Computed values

We ran r²SCAN on SrAgP (P6₃/mmc, hexagonal) and found that its r2SCAN-calculated ε_inf is 11.04.
When TlSe-type thallium indium disulfide is calculated with r²SCAN, the r2SCAN-calculated ε_inf is 7.15. In the lab, TlInS2 (C2/c) shows an electronic permittivity of 6.55 (in the basal plane, 300 K, Wemple-DiDomenico fit to the visible and near-infrared index).
When NaBaP (P6̄2m, hexagonal) is calculated with r²SCAN, the r2SCAN-calculated ε_inf is 7.29.
When cation-ordered wurtzite Zn₃WN₄ is calculated with r²SCAN, the r2SCAN-calculated ε_inf is 6.34.
We ran r²SCAN on Zn₂SiS₄ (I4̄2m, tetragonal) and found that its r2SCAN-calculated ε_inf is 5.12.
When zinc blende magnesium selenide (F4̄3m, cubic) is calculated with r²SCAN, the r2SCAN-calculated ε_inf is 4.24. Experimentally, MgSe (rock-salt, Fm-3m) has an electronic permittivity of 5.95.
We ran r²SCAN on Na₂TlAgF₆ (R3, rhombohedral) and found that its r2SCAN-calculated ε_inf is 2.33.
We ran r²SCAN on BeV₂SiO₈ (P4̄, tetragonal) and found that its r2SCAN-calculated ε_inf is 2.75.
We ran r²SCAN on Cu₃PSeS₃ (Pc, monoclinic) and found that its r2SCAN-calculated ε_inf is 9.28.
We ran r²SCAN on Sr2BiVO6 (Cmc21) and found that its r2SCAN-calculated ε_inf is 3.64.
When demicheleite-(Br) (bismuth sulfobromide) (Pnma, orthorhombic) is calculated with r²SCAN, the r2SCAN-calculated ε_inf is 7.51.
When NaLiSiO₃ (Cc, monoclinic) is calculated with r²SCAN, the r2SCAN-calculated ε_inf is 2.45.
When Cu₃ScS₃ (P3̄1m, trigonal) is calculated with r²SCAN, the r2SCAN-calculated ε_inf is 10.65.
When Li2GeO3 (Cmc21) is calculated with r²SCAN, the r2SCAN-calculated ε_inf is 2.86.
We ran r²SCAN on RaBaNH (R3̄m, rhombohedral) and found that its r2SCAN-calculated ε_inf is 6.34.
We ran r²SCAN on InSbS2 (Pc) and found that its r2SCAN-calculated ε_inf is 11.54.
We ran r²SCAN on MoO₃·H₂O (Cm, monoclinic) and found that its r2SCAN-calculated ε_inf is 4.19.
We ran r²SCAN on Ca₂B₂O₅ (calcium pyroborate) (P2₁/c, monoclinic) and found that its r2SCAN-calculated ε_inf is 2.80.
We ran r²SCAN on CaAl₂As₂ (P6₃/mmc, hexagonal) and found that its r2SCAN-calculated ε_inf is 9.69.
We ran r²SCAN on Ba₂TiO₄ (barium orthotitanate) (Fmm2, orthorhombic) and found that its r2SCAN-calculated ε_inf is 4.63.
We ran r²SCAN on K2TlCl3 (Immm) and found that its r2SCAN-calculated ε_inf is 2.86.
When AgAuF₄ (silver tetrafluoroaurate) (I4/mcm, tetragonal) is calculated with r²SCAN, the r2SCAN-calculated ε_inf is 4.07.